Calculated properties

r²SCAN gives Ba3(PO4)2 in P21/c a volume of 20.1 Å^3/atom. As measured, Ba3(PO4)2 (R-3m) has a volume of 14.64 Å³/atom (diffraction). r²SCAN predicts that Y2W2O7 in I41md (no spin) has a volume of 11.9 Å^3/atom. HSE06 gives Sr$_{2}$GeO$_{4}$ in Fddd a volume of 16.1 Å^3/atom. PBEsol gives MgRh$_{2}$NiC in P4/mmm a volume of 12.2 Å^3/atom. PET-OMat-S+D3(BJ) (machine-learned potential) gives Hg$_{6}$S$_{5}$Te in C2 a volume of 27.3 Å^3/atom. r²SCAN predicts that Er$_{5}$Ni$_{2}$In in I4/mcm has a volume of 23.6 Å^3/atom. HSE06 gives Cu$_{2}$ScInS$_{4}$ in P222$_{1}$ a volume of 21.4 Å^3/atom. PET-OMat-S (machine-learned potential) gives CoSb2-type IrN$_{2}$ (under uniaxial strain of +1% in the [010] direction) a volume of 9.4 Å^3/atom. PBEsol predicts that Al$_{2}$SbBi in P-4m2 has a volume of 30.6 Å^3/atom. r²SCAN gives Ga2AlPAs2 in P3m1 a volume of 21.9 Å^3/atom. PBEsol gives In2Al2N3Sb in Cm a volume of 16.8 Å^3/atom. r²SCAN predicts that Y$_{4}$PuSe$_{5}$ in Immm has a volume of 24.2 Å^3/atom. r²SCAN+D3 predicts that CrCl$_{2}$ in Pnnm (remark: D3 may have made this false) has a volume of 22.1 Å^3/atom. In experiments on it, the volume is 22.88 Å³/atom (diffraction). r²SCAN-L gives ScZrN in P3m1 a volume of 16.2 Å^3/atom. r²SCAN gives Nb$_{6}$Zn$_{7}$ in R-3m a volume of 15.4 Å^3/atom. vdW-DF-cx gives SiNF in P-3m1 a volume of 12.0 Å^3/atom. MACE-MPA-0 (machine-learned potential) gives MoFeCo$_{4}$Al$_{2}$ in R-3m a volume of 12.1 Å^3/atom. r²SCAN gives CsMn$_{8}$GaGeSe$_{4}$ in P4/mmm a volume of 25.2 Å^3/atom. SevenNet-l3i5 (machine-learned potential) predicts that CuMoSe$_{4}$ in P1 (ordered P1 structure with 67% unlike-atom pairs) (remark: doubtful: a label or description may not fit the structure that was computed) has a volume of 20.4 Å^3/atom. r²SCAN+rVV10 predicts that CsHg$_{2}$Br$_{4}$ in P1 has a volume of 36.7 Å^3/atom. r²SCAN+rVV10 predicts that Tl$_{4}$ScBr$_{7}$ in C2/m has a volume of 33.0 Å^3/atom. r²SCAN predicts that SrIr$_{2}$Al$_{10}$ in Cmcm has a volume of 16.5 Å^3/atom. r²SCAN gives Y2PtCu in Fm-3m a volume of 20.9 Å^3/atom. r²SCAN gives Li3AgHg in C2/c a volume of 16.7 Å^3/atom.